DFT results

## silver magnesium oxide (Ag2MgO2) (P-3m1)
r²SCAN results
ρ_calc: 6.43 g/cc
energy relative to competing phases: 83 meV atom⁻¹
cohesion energy: 3.82 eV/atom

## Ba-Ni-Cu compound BaNi3Cu2 (P6/mmm)
HSE results
minimum optical phonon frequency ω_min at the Γ point (imaginary modes negative): 51.19 cm-1

## AgAuAl2Te4 (I-4), at 300 K
r²SCAN+rVV10 results
lattice thermal conductivity κL: 0.45 W/(m K)
κL (isotopically pure): 0.45 W/(m K)
lattice thermal conductivity κL for 100 nm grains: 0.39 W/(m K)
lattice thermal diffusivity: 0.35 mm²/s
isochoric heat capacity per unit volume: 1.31 MJ/(m³ K)
anharmonic linewidth/frequency (heat-capacity-weighted, %): 7.7

## Ca-Mg compound CaMg2 (Fd-3m)
GGA-PBEsol results
mean atomic volume: 27.6 Å³/atom
lab value: CaMg2 (P63/mmc): volume = 28.74 Å³/atom (293 K, diffraction)

## Te2Se (R3m), +1.2% biaxial strain in the (0001) plane
evGW@r²SCAN results
computed band gap: 0.60 eV

## Au2Cu2SnBi (Fmm2)
GGA-PBEsol results
mean atomic volume: 18.7 Å³/atom

## indium aluminum phosphide (In3AlP4) (P-43m), V_{In} center
HSE results
(3+/+) level relative to the valence band maximum: 0.49 eV
(3+/+) level's depth below the conduction band minimum: 1.51 eV

## chalcopyrite LiInTe2
r²SCAN+rVV10 results
formation energy from the elements: -0.75 eV/atom

## potassium lead oxide (K2Pb3O4) (P1), (1-10) face
r²SCAN results
surface energy per unit area: 0.34 J/m2

## PbSO3 (P2_1/m)
r²SCAN results
remark: without LO-TO splitting
maximum zone-center phonon frequency (no LO-TO splitting): 937 cm-1
lab value: highest zone-centre phonon = 935 cm⁻¹ (Raman)

## samarium rhenium oxide (Sm2ReO5) (P4/n), at 600 K
r²SCAN results
phonon frequency below which 50% of the heat is carried for a grain size of 100 nm: 55 cm-1
phonon frequency below which 90% of the heat is carried for a grain size of 100 nm: 397 cm-1

## indium iodide (InI3), isolated sheet
r²SCAN results
E_vac − E_VBM: 6.69 eV

## P2Te2S9 (Cc)
HSE results
computed min. direct gap: 2.13 eV
computed band gap with SOC: 1.96 eV
computed SOC-corrected minimum direct gap: 2.07 eV

## lanthanum copper magnesium selenide (LaCuMgSe3) (P2_1/m)
HSE06 + SOC results
undoped electrical conductivity over relaxation time at 900 K: 0.00060 ×10¹⁸ per Ω m s

## rubidium copper zirconium selenide (RbCuZrSe3) (Cmcm)
HSEsol results
computed band gap: 0.94 eV
lab value: band gap = 0.95 eV (diffuse reflectance)

## Ba-Sr-Ca compound Ba3Sr4Ca5 (P-1)
r²SCAN results
remark: metallic, and in good metals electrons carry most of the heat
ratio of bulk modulus to shear modulus: 2.08
longitudinal wave speed cL: 2.74 km/s
transverse sound velocity: 1.48 km/s
average sound velocity: 1.66 km/s
ΘD: 131 K
κL,min: 0.22 W/(m K)

## TlCdSF (R-3m)
r²SCAN+rVV10 results
n-type DOS effective mass: 0.35 m0
conduction band effective density of states Nc at 300 K: 5.2e+18 cm⁻³
CB1–CB2 separation: 0.13 eV
valence-band hole effective mass: 1.3 m0
density of states effective mass of holes: 4.5 m0
effective density of states in the valence band at 300 K: 2.4e+20 cm⁻³

## silver neptunium bromide (AgNpBr4) (P2/m)
r²SCAN+rVV10 results
Np local moment: 3.74 μB

## Ba2BiInSe5 (Cmc21), N on Se's site, site 4a at 0 0.04 0.63, in the growth that favours it most
r²SCAN+rVV10 with HSE06 band edges results
remark: further charges may be stable
formation energy at the VBM for charge state 0: 3.83 eV
formation energy at the VBM for charge state -1: 4.15 eV

## Ti2RhZn (P4/mmm)
r²SCAN results
wavelength of the dip in reflectivity: 420 nm
reflectance at the dip: 41 %

## BaHgSnS4 (Pnn2)
r²SCAN+rVV10 results
splitting of the top two valence bands: 0.00 eV

## barium strontium zinc oxide (BaSr2ZnO4) (Cmcm)
HSE results
computed band gap: 4.34 eV

## scandium gallium antimonide (ScGaSb2) (P-6m2)
r²SCAN+rVV10 results
mean atomic volume: 26.1 Å³/atom

## CaGe4O9 (C2), V_{Ca} center
HSE results
(2+/+) level relative to the valence band maximum: 0.84 eV
(2+/+) level's depth below the conduction band minimum: 4.33 eV
(-/2-) level relative to the valence band maximum: 1.37 eV
(-/2-) level's depth below the conduction band minimum: 3.79 eV